| compound | space group | case | functional | remark | result | observed |
|---|---|---|---|---|---|---|
| delafossite copper gallium oxide | - | - | HSE06 | - | calculated direct band gap 3.83 eV; calculated Eg^SOC 2.44 eV | band gap = 2.55 eV (powder, optical absorption); CuGaO2 (Pna21): band gap = 1.47 eV (powder, diffuse reflectance absorption edge) |
| cadmium orthotellurate | #148 | - | r2SCAN with spin–orbit coupling | - | spin splitting of the valence band 0.00 meV; k-linear spin-splitting coefficient of the valence band 0.00 eV Å; spin-orbit-induced spin splitting in the conduction band 0.00 meV; coefficient α of the linear-in-k spin splitting in the conduction band 0.00 eV Å | - |
| HgCd₂SeS₂ | #36 | - | HSE06 with spin–orbit coupling | - | intrinsic a-axis thermopower at 900 K -586 μV K⁻¹; Seebeck coefficient along b at zero doping and T = 900 K -575 μV K⁻¹; Seebeck coefficient along c at zero doping and T = 900 K -606 μV K⁻¹ | - |
| TaNb₅W₄Co₂ | #107 | - | PET-OMat-S (machine-learned potential) | - | average volume per atom 16 Å³ per atom | - |
| Pt(111) [Fm3̄m] grown on NiTe₂(0001) [P3̄m1] | - | - | r2SCAN+rVV10 | - | work of interfacial separation 2.26 J/m²; minimum atom–atom distance between film and substrate 2.55 Å; contact potential difference Φ(Pt) − Φ(NiTe₂) 1.12 eV | - |
| SiCl₃ | #148 | - | PET-OMAD-S+D3(BJ) (machine-learned potential) | - | wavenumber of the lowest-lying optical phonon at the Brillouin zone centre (negative if imaginary) 33.20 cm⁻¹ | - |
| CsNa₂Cu₃As₂ | #166 | - | r²SCAN | - | Vzz at the Cs nucleus -4.91 ×10²¹ V/m²; EFG asymmetry (Cs) 0.00; Cs NQCC (absolute value) 0.407 MHz; Cs NQR frequency ν_NQR (highest line) 0.087 MHz; Vzz at the Na nucleus 1.71 ×10²¹ V/m²; EFG asymmetry (Na) 0.00 | - |
| In5AlAs2Sb4 | P1 | neutral Sb vacancy (site 4 of 4), 36-atom cell, from the pure elements | r²SCAN | doubtful | E_form 3.0 eV | - |
| Gd₂Fe₃Ni₇ (102̄) | #10 | - | r²SCAN | - | E_surf 2.0 J/m² | - |
| BaSrRhGe | #160 | - | r²SCAN | - | formation energy from the elements -0.6 eV per atom | - |
| Ba2NiCu3Si2 | P3m1 | - | r²SCAN | - | per-atom electron population of the occupied Ba(5p) states 6.0; normalized first moment of the occupied Ba 5p projected density of states about EF -14.13 eV; per-atom electron population of the occupied Ni(3d) states 9.0; normalized first moment of the occupied Ni 3d projected density of states about EF -1.76 eV; per-atom electron population of the occupied Cu(3d) states 9.8; normalized first moment of the occupied Cu 3d projected density of states about EF -3.56 eV | - |
| Rb₃PuF₆ | #14 | - | r2SCAN+U | - | average atomic basin volume of rubidium from Bader analysis 27.1 Å^3; average atomic basin volume of plutonium from Bader analysis 19.3 Å^3; average atomic basin volume of fluorine from Bader analysis 19.0 Å^3 | - |
| amorphous Sc2O3 | - | Al on Sc's site, mean over sites | HSE06 | this method missed its lab check; a learned potential made the glass; only 1 of 6 sites gave a value | unrelaxed charge transition level from E_VBM, +1 → 0 in the +1 geometry 2.45 eV; E_CBM − ε_vert(+1→0) 3.07 eV; unrelaxed charge transition level from E_VBM, -1 → 0 in the -1 geometry 2.82 eV; E_CBM − ε_vert(-1→0) 2.69 eV | - |
| LaZrRh | #129 | - | r²SCAN | metallic, and in good metals electrons carry most of the heat | Pugh ratio (K/G) 4.08; vl 3.94 km/s; shear wave velocity 1.69 km/s; Debye sound velocity vD 1.91 km/s; TD 196 K; κL,min 0.48 W m⁻¹ K⁻¹ | - |
| wurtzite-stannite Cu2CdGeS4 | Pmn21 | - | r2SCAN with spin–orbit coupling | - | r2SCAN+SOC band gap 0.80 eV | band gap = 2.05 eV (orthorhombic wurtzite-like, quoted from earlier experiment) |
| Cd2HgZnTe3S | Pmm2 | - | PBEsol | - | formation energy from the elements -0.4 eV per atom | - |